1. monoclinic manganese chromium fluoride (MnCrF5) (C2/c): r2SCAN+SOC orbital magnetic moment of chromium with spins along the b axis -0.027 μB
2. PdIn2F5 (P4/mmm), +1% biaxial strain in the (001) plane: DFT-r2SCAN density of states within about 0.2 eV of the Fermi energy 0.065 states/eV per atom, strain energy -0.065 meV atom⁻¹, average in-plane stress (σ_xx + σ_yy)/2 (tensile > 0) 0.408 GPa
3. tetragonal hafnium tantalum carbide (Hf4TaC5) (I4/m): DFT-r2SCAN shear modulus 212 GPa, Young's modulus 502 GPa, Poisson ratio (ν) 0.19, calculated density 13 g/cc, bulk modulus under hydrostatic loading 265 GPa, universal anisotropy 0.01
4. a-GeSeS (atomic ratio Ge:Se:S = 21:46:33): r2SCAN with HSE06's shift (remark: a learned potential made the glass) refractive index at 1550 nm 2.263
5. rhombohedral SrHf(BO3)2 (R-3), (10-14) slab, terminated by O over O and SrHfB2O2, from the bulk band edges: DFT-HSE06 surface ionisation energy 7.84 eV
6. trigonal intermetallic MgYAu2Cd2 (P-3m1): DFT-PBEsol frequency of the lowest Γ-point optical mode (negative values denote imaginary frequencies) 51.25 cm-1
7. tetragonal Ti3Cr2C2N3 (I4mm), using the Zr3Cr2C2N3 cell parameters: MS1 magnetization M 0.55 μ_B/atom
8. orthorhombic intermetallic La2NiRu2 (Immm): DFT-r2SCAN elastic constant C44 12.0 GPa, elastic constant C55 14.1 GPa, elastic constant C66 28.4 GPa
9. orthorhombic ordered CdS0.5Te0.5 (Pmn21): DFT (LDA) theoretical minimum vertical band gap 0.299 eV
10. hexagonal tantalum hafnium carbide (Ta2HfC) (P63/mmc), at a pressure of 15 GPa: optB86b-vdW density of states within about 0.2 eV of the Fermi energy 0.855 states/eV per atom
11. Al2(SeO3)3 (P63/m), at 300 K: DFT-r2SCAN median phonon mean free path for heat conduction 54 nm, median phonon group velocity (heat-carrying modes) 3.0 km/s, median phonon scattering time for heat-carrying modes 15 ps
12. orthorhombic ScAsS3 (Pnma), selenium incorporated on the arsenic sublattice: r2SCAN+rVV10 with HSE06 band edges ε(+1/0) − E_v 0.59 eV, E_c − ε(+1/0) 1.00 eV, ε(0/-1) − E_v 1.03 eV, E_c − ε(0/-1) 0.56 eV
13. cubic intermetallic ZrIrBi (F-43m): DFT-r2SCAN bulk modulus divided by modulus of rigidity 2.32, compressional wave velocity 4.34 km/s, speed of sound (transverse waves) 2.27 km/s, Debye-averaged speed of sound 2.54 km/s, Debye temperature θ_D 268 K, minimum lattice contribution to the thermal conductivity 0.62 W/mK
14. Li2YPO (P4/mmm): r2SCAN shifted to the HSE06 gap theoretical absorption threshold measured from the band-gap energy 0.00 eV, direct absorption onset at α = 10 μm⁻¹ 0.67 eV, direct absorption coefficient at 589 nm 13 per μm, ideal solar cell efficiency for a 0.5 μm thick absorber with direct absorption only 17.5 %
15. CaNb3O8 (Cm): PBEsol+U frequency of the most intense IR-active phonon 424 cm-1, integrated IR intensity (strongest peak) 2420 km/mol, combined IR intensity of all vibrational modes 17380 km/mol, frequency of the highest polar LO mode 970 cm-1
16. La2SeF4 (R-3m): DFT-r2SCAN volume 16.8 Å³/atom
17. orthorhombic cesium iron selenide (CsFe2Se3) (Cmcm), (110) slab, 7.4 Å thick film: DFT-r2SCAN magnetization M 0.83 μ_B/atom
18. orthorhombic intermetallic Nb3VSn2 (Amm2): DFT-r2SCAN frequency of the lowest Γ-point optical mode (negative values denote imaginary frequencies) 104.5 cm-1
19. ScNi (Pm-3m): DFT-PBEsol volume 15.2 Å³/atom; vs observed: volume = 15.94 Å³/atom (diffraction)
20. tetragonal tungsten digermanide (I4/mmm), +2% (001) biaxial strain: vdW-DF density of states within about 0.2 eV of the Fermi energy 0.350 states/eV per atom, Fermi-surface average of v_F 4.081 10⁵ m/s, strain energy 11.83 meV atom⁻¹, average in-plane stress (σ_xx + σ_yy)/2 (tensile > 0) 5.641 GPa
21. hexagonal calcium zirconium selenide (P63/mmc): r2SCAN+rVV10 absorption cross section per unit volume of a small sphere in water from 400 to 700 nm 11 μm²/μm³, absorption cross section per unit volume of a small sphere in water from 700 to 1350 nm 4.5 μm²/μm³
22. a-Al26.4Hf6Si5.3O62.3: DFT-r2SCAN (remark: a learned potential made the glass) ε(0) 9.949
23. orthorhombic dysprosium copper sulfide (DyCuS2) (Pnma), temp. 300 K: DFT-r2SCAN frequency at which the normalised accumulated lattice thermal conductivity for 100 nm crystallites reaches 50% 44 cm-1, frequency at which the normalised accumulated lattice thermal conductivity for 100 nm crystallites reaches 90% 124 cm-1
24. Pd3Pt2Ag (P4/mmm), (100) surface, ending in half a plane of Pt2Ag over 3 Pd: DFT-r2SCAN WF 4.84 eV
25. rhombohedral intermetallic Mg4Pd2PtAg (R-3m): DFT-r2SCAN product of resistivity and electron mean free path along the least favourable axis 10.4 ×10⁻¹⁶ Ω m²
26. Ca4Mg3Ga (P4/mmm): DFT-r2SCAN free-carrier plasma energy without interband screening 4.84 eV, minimum Drude plasma frequency over polarization directions 4.47 eV, position of the lowest plasmon resonance 10.21 eV, −ε_1/ε_2 at 633 nm 0.80, solar absorptivity of the opaque material 30 %, visible light transmission (VLT) through a 10 nm film 41 %
27. triclinic Ba2P2TeO9 (P-1), holes: r2SCAN+SOC thermopower S with 1e+18 carriers/cm³ at 600 K 730 μV/K, thermopower S with 1e+19 carriers/cm³ at 600 K 532 μV/K, thermopower S with 1e+20 carriers/cm³ at 600 K 333 μV/K, thermopower S with 1e+21 carriers/cm³ at 600 K 130 μV/K
28. Cmcm CaAg(111) on F-43m CdSe(110): r2SCAN+rVV10 closest atomic contact across the interface 2.71 Å, interface dipole potential step ΔV -1.29 eV
29. 3C-silicon carbide, calcium incorporated on the silicon sublattice: r2SCAN with HSE06 band edges ε(+1/0) − E_v 0.95 eV, ε(0/-1) − E_v 1.45 eV, E_c − ε(0/-1) 0.78 eV, ε(-1/-2) − E_v 1.96 eV, E_c − ε(-1/-2) 0.27 eV
30. orthorhombic hafnium platinum germanide (HfPtGe) (Pnma): DFT-r2SCAN unit-cell edge length a 6.628 Å, unit-cell parameter b 3.966 Å, lattice parameter c 7.665 Å; vs observed: a = 6.603, b = 3.95, c = 7.617 Å (quoted from experiment, on the paper's own axes)
31. orthorhombic intermetallic BaAg2GaSn (Imm2): r2SCAN+SOC density of states within about 0.2 eV of the Fermi energy 0.403 states/eV per atom
32. tetragonal intermetallic BaPt2In2 (I4/mmm): r2SCAN+SOC ΔH_f -0.76 eV/atom